Simulation summary

CdK4P2 (space group #166) by PET-OMAD-S (machine-learned potential) -> K_0 16 GPa
TiDyO3Cl (space group #12), at 600 K by r2SCAN -> κ_L,a 2.2 W m⁻¹ K⁻¹, lattice thermal conductivity along the b axis 3.1 W m⁻¹ K⁻¹, κ_ph ∥ c 1.4 W m⁻¹ K⁻¹
amorphous Sc2O3, interstitial Al, mean over sites, Fermi level at the valence band's top, against fcc Al by r2SCAN (remark: the same calculation in HSE06 failed its lab check; a learned potential made the glass) -> formation energy in charge state +3 -9.44 eV, formation energy in charge state +2 -5.68 eV, formation energy in charge state +1 -2.41 eV
MgCa2O3 (space group #164), O-site N, site 2d at 1/3 2/3 0.85, in the growth that favours it most by r2SCAN with HSE06 band edges -> defect formation energy of the +2 charge state for E_F at the valence band edge -0.63 eV, defect formation energy of the +1 charge state for E_F at the valence band edge 0.24 eV, defect formation energy of the 0 charge state for E_F at the valence band edge 1.46 eV, defect formation energy of the -1 charge state for E_F at the valence band edge 3.96 eV
BiBaO2I (space group #63), p-type carriers by r2SCAN with spin–orbit coupling -> maximum power factor divided by relaxation time at 300 K 8.2 ×10¹⁰ W/(m K² s), maximum power factor divided by relaxation time at 600 K 14 ×10¹⁰ W/(m K² s), maximum power factor divided by relaxation time at 900 K 23 ×10¹⁰ W/(m K² s)
Al14Ga8MnMg2Sr8Li7N31 (space group #1) by r2SCAN (remark: the magnetic order is undecided) -> total magnetic moment per atom 0.07 μB/atom
RbLiHfS3 (space group Cmcm), Nb on Hf's site by r2SCAN with HSE06 band edges -> (0/+) level relative to the valence band maximum 1.43 eV, (0/+) level's depth below the conduction band minimum 1.08 eV, (-/0) level relative to the valence band maximum 1.86 eV, (-/0) level's depth below the conduction band minimum 0.65 eV, (2-/-) level relative to the valence band maximum 2.46 eV, (2-/-) level's depth below the conduction band minimum 0.05 eV
La5Al2Sn5 (space group C2/m) by r2SCAN -> elastic stiffness constant C46 -9.8 GPa
Pd5Ni (space group #123) by r2SCAN -> volume per atom 14.3 A^3/atom
SrCaC2O6 (space group #15) by r2SCAN -> elastic stiffness constant C11 88.1 GPa, elastic stiffness constant C12 65.6 GPa, elastic stiffness constant C13 63.0 GPa, elastic stiffness constant C22 122 GPa, elastic stiffness constant C23 29.4 GPa, elastic stiffness constant C33 136 GPa
2H-silver aluminium oxide, interstitial O by HSE06 -> (0/+) level relative to the valence band maximum 0.51 eV, (0/+) level's depth below the conduction band minimum 2.33 eV, (-/0) level relative to the valence band maximum 1.78 eV, (-/0) level's depth below the conduction band minimum 1.06 eV, (2-/-) level relative to the valence band maximum 2.12 eV, (2-/-) level's depth below the conduction band minimum 0.72 eV
Ga3ScC3 (space group #194) by HSE12s -> volume per atom 12.0 A^3/atom
BiSb3Te6 (space group #160) by HSE06 with spin–orbit coupling -> electron effective mass m* 0.23 m0
Ag2GeTe3 (space group Imm2) by r2SCAN+rVV10 -> shortest Ge–Te bond length 2.57 angstrom, shortest Ag–Te bond length 2.73 angstrom
MgTe (space group F-43m) by r2SCAN -> E(NaCl-type) − E(this structure) 71 meV per atom
HfAs (space group #160), neutral Hf-site vacancy (site 1 of 2), 28-atom cell, Hf-rich by rSCAN (remark: doubtful: it includes the strain energy of another functional's geometry) -> defect formation energy 2.44 eV
GeH3Br (space group #36) by rVV10 (remark: without LO-TO splitting) -> top zone-centre optical mode 2125 1/cm
Ni2Y7S2 (space group #44) by r2SCAN -> average Y Bader charge 1.22 e, average Ni Bader charge -2.60 e, average S Bader charge -1.66 e
In2MnTi6 (space group #189) by r2SCAN -> In 5p PDOS per atom integrated over occupied states 2.7, centre of gravity of the occupied In 5p states with respect to the Fermi energy -2.29 eV
SrBaFr2F6 (space group #225), -1% biaxial strain in the (111) plane by PET-MAD-S 1.6 (machine-learned potential) -> energy relative to the unstrained structure 0.298 meV per atom, mean in-plane normal stress in the tension-positive convention -0.266 GPa
Cu6ZrWS8 (space group F-43m) by r2SCAN -> wavenumber of the most intense infrared band 415 1/cm, I_IR of the strongest band 740 km/mol, ΣI_IR 1024 km/mol, maximum polar LO phonon wavenumber 431 1/cm
Heusler AlRu2Nb, +1.5% biaxial strain in the (001) plane, other dimensions held by PET-OMat-S (machine-learned potential) -> minimum optical phonon frequency ω_min at the Γ point (imaginary modes negative) 181.6 1/cm
SnIn2Ag6 (space group #2) by r2SCAN -> DOS(E_F) 0.25 per eV per atom
Mn2WHf (space group #123) by r2SCAN -> density of states at the Fermi level with spin-orbit coupling 0.20 per eV per atom, cohesive energy per atom with spin-orbit coupling (SOC) 4.97 eV per atom
Ta4Sn (space group C2/m) by r2SCAN -> avg. Bader vol. (Ta) 18.0 Å3, avg. Bader vol. (Sn) 21.6 Å3
RuSi4P4 (space group #1), Si-site Al (site 2 of 4), 1 in 16 by PBEsol -> calculated largest gap near E_F 1.248 eV, calculated HOMO-LUMO gap 0.000 eV; vs experiment: undoped RuSi4P4 (P1): band gap = 1.9 eV (powder, diffuse reflectance)
Ba2SrAl2As4 (space group C2/m) by HSE06 with spin–orbit coupling -> σ/τ (undoped, 600 K) 0.0038 ×10¹⁸ per Ω m s, σ/τ (undoped, 900 K) 0.083 ×10¹⁸ per Ω m s
AlNi6Ca2Si (space group #148) by r2SCAN -> imaginary part of the interband dielectric function at 3 eV 10, imaginary part of the interband dielectric function at 5 eV 5.8
RaThAs2 (space group R-3m) by r2SCAN+rVV10 -> effective mass of electrons in the (001) plane 0.31 m0, electron effective mass along c 0.27 m0
BeKCsH4 (space group #63) by r2SCAN -> a-axis hole effective mass 0.83 m0, effective mass of holes in the c direction 1.8 m0, effective mass of holes in the b direction 5.1 m0
Al2Ag2Se3S (space group #5), S-site N by HSE06 -> (-/0) level relative to the valence band maximum 0.45 eV, (-/0) level's depth below the conduction band minimum 2.06 eV
Pt4ZrHf2Sb4 (space group #121) by r2SCAN -> bulk-to-shear modulus ratio 2.35, P-wave velocity V_P 4.19 km/s, transverse wave speed c_T 2.18 km/s, average acoustic velocity 2.44 km/s, Θ_D 255 K, minimum lattice thermal conductivity 0.59 W m⁻¹ K⁻¹